r²SCAN predicts that a monoclinic Zn4MgY2(010) slab [C2/m] (Zn4MgY2-terminated, with Zn4MgY2 beneath) has an azimuthally averaged tensile surface stress of 1.3 N/m. r2SCAN+U gives trigonal VCrInF6 [P312] a gravimetric heat capacity at constant volume (298 K) of 0.572 J g⁻¹ K⁻¹. GGA-PBEsol gives a substitutional Si impurity at the N site (site 1 of 3) in monoclinic In2Sc3YN6 [C2] (1 out of 18) a substitution energy of 5.27 eV. GGA-PBEsol gives monoclinic TaTiC [P21/m] an atomic volume of 13.2 Å^3/atom. r2SCAN+rVV10 predicts that a neutral S vacancy in Cd2ZnSe2S [Cmc21] (S-rich) has an E_form of 3.19 eV. DD-RSH-CAM gives a Ba-on-Sc antisite in rhombohedral Sc4Ba3O9 [R-3m] (Wyckoff position 6c at (0, 0, 0.16)) (remark: further charges may be stable) a charge-state transition level (0/-) referenced to the VBM of 1.98 eV and a charge-state transition level (0/-) under the CBM of 4.12 eV. GGA-PBEsol gives rhombohedral SnCoF6 [R-3] a calculated band gap of 0.45 eV. GGA-PBEsol gives hexagonal Li3Sb [P63/mmc] an atomic volume of 19.3 Å^3/atom. Measurements on it find a volume of 19.88 Å³/atom (diffraction). r2SCAN+rVV10 predicts that a monoclinic Hg4Cs3(20-1) slab [C2/m] has a WF of 1.76 eV. r2SCAN+rVV10 predicts that Fm-3m NdSb (100) grown on P42/mnm SnO2 (100) has a shortest nearest-neighbour distance across the interface of 2.37 Å and a dipole-induced potential shift at the interface of -1.88 eV. r²SCAN predicts that tetragonal SnNi4Sr2As3 [P-4m2] has a Fermi-level density of states g(E_F) in the presence of SOC of 0.58 per eV per atom. r2SCAN+rVV10 predicts that a-S-Te-As (20 at.% Te and 7 at.% As, balance S) (remark: a learned potential made the glass) has an ε_s of 12.1. r2SCAN+rVV10 gives amorphous Al-doped Y2O3 (19 cation % Al) (remark: a learned potential made the glass) a harmonic heat capacity at 500 K of 0.558 J g⁻¹ K⁻¹ and a harmonic heat capacity at 600 K of 0.574 J g⁻¹ K⁻¹. r²SCAN gives triclinic Cu7Pt3 [P-1] a lattice parameter along the a axis of 3.751 Å, a b-axis length of 5.217 Å and a cell length c of 6.936 Å. r2SCAN+rVV10 predicts that orthorhombic MgCaSb2 [Pnma] has an interband contribution to ε_2 at 3 eV of 16 and an interband contribution to ε_2 at 5 eV of 8.4. r2SCAN+rVV10 predicts that a-Te-Ge-Sb-Se (19 at.% Ge, 18 at.% Sb and 12 at.% Se, balance Te) (remark: a learned potential made the glass) has a mass density of 5.500 g cm⁻³, a Young's modulus of 20.448 GPa, an average CN of 2.680, an average bond length of 2.727 Å and a formation energy of -0.011 eV per atom. PET-OMat-S (machine-learned potential) predicts that rhombohedral SnCoLa2 [R3m] has a lowest optical-branch frequency at the BZ center (negative for an imaginary mode) of 82.49 cm-1. r2SCAN+rVV10 gives rhombohedral Pt3MnO8 [R-3m] a conduction-band density-of-states effective mass of 5.9 m₀, an effective density of states at the conduction band edge at 300 K of 3.6e+20 per cm³, a separation between the lowest conduction band and the next one of the same spin of 0.02 eV, a m_h* of 5.2 m₀, a m_dh* of 7.4 m₀ and an effective density of states in the valence band at 300 K of 5e+20 per cm³. r²SCAN gives rhombohedral ZnYAsO [R-3m] an energy separation between the two highest valence bands of 0.00 eV. GGA-PBEsol predicts that Mn2Fe5Pd3 [P2/m] (remark: doubtful) has a net magnetic moment μ of 0.92 Bohr magnetons per atom. r2SCAN+rVV10 gives I-42d ZnSnSb2 (110) grown on P42/mnm MgF2 (100) a work of separation W_sep of 0.35 J m-2, a shortest nearest-neighbour distance across the interface of 2.37 Å and a dipole-induced potential shift at the interface of -0.33 eV. r²SCAN predicts that Pt substituting for Ir (14-fold site) in Sc2Ir5P2 [P4/mmm] (1 in 20) has a substitution energy of -0.72 eV. GGA-PBEsol predicts that trigonal NbVHf2N4 [P3m1] has a bulk modulus B of 299 GPa. GGA-PBEsol predicts that trigonal In8P4As3Sb [P3m1] has a calculated band gap of 0.00 eV.